Ta2RuPtSn2 (space group I-42d), Sn-site Sb (SbSn); r2SCAN with HSE06 band edges (remark: further charges may be stable); trap level E_t − E_v (+1/0) 1.44 eV; trap depth E_c − E_t (+1/0) 0.01 eV
MgNiPdSn (space group F-43m); DFT-r2SCAN; imaginary part of the interband dielectric function at 3 eV 13; imaginary part of the interband dielectric function at 5 eV 9.2
NiSe2 (space group P-3m1), -2.4% biaxial strain parallel to (0001); HSE06+D3(BJ); minimum optical phonon frequency ω_min at the Γ point (imaginary modes negative) 154.6 cm-1
thortveitite-type Mn2As2O7(001) slab, outermost layer half a plane of Mn, subsurface 2 O, from the bulk band edges; r2SCAN+U; VBM depth below vacuum 6.47 eV
LaAc2ThP4 (space group P2/m); r2SCAN+rVV10; V/N 28.4 Å3/atom
ThMoTe2O9 (space group C2/c); DFT-r2SCAN; E_hull 0.0 meV per atom; E_coh 5.34 eV per atom; theoretical density 6.19 g/cm³; E_form (SOC) -2.126 eV per atom
GaAlO3 (space group R3m), at 1 GPa; M06-2X; calculated band gap 8.07 eV [experimental value: GaAlO3 (alloy, R-3c): band gap 6.45 eV (film, XPS energy-loss onset)]
Na3Ba3As2P (space group P-62m); r2SCAN+rVV10; absolute value of eQV_zz/h at the barium nucleus 59.8 MHz; maximum barium nuclear quadrupole resonance (NQR) frequency 29.9 MHz; V_zz(As) -4.06 ×10²¹ V/m²; η of the EFG at As 0.00; absolute value of eQV_zz/h at the arsenic nucleus 30.5 MHz; maximum arsenic nuclear quadrupole resonance (NQR) frequency 15.2 MHz
Mg2PbN (space group R-3m); r2SCAN, from the Fermi surface; ⟨ħω_p⟩ 5.70 eV
YCuBN (space group P4/nmm); DFT-r2SCAN; average QTAIM charge of Y 1.91 e; average QTAIM charge of Cu -0.10 e; average QTAIM charge of B 0.36 e; average QTAIM charge of N -2.17 e
CaGa2Al (space group Pnma); DFT-r2SCAN; bare conduction-electron plasma energy E_p 3.48 eV; smallest principal Drude plasma energy ħω_p 1.98 eV; lowest plasmon energy ħω_pl 13.15 eV; solar energy absorption of an opaque layer 45 %; fraction of daylight transmitted by a 10-nm-thick film 17 %; hyperbolic bandwidth 0.19 eV
PuI2 (space group P63mc); r2SCAN+rVV10; formation enthalpy -1.38 eV per atom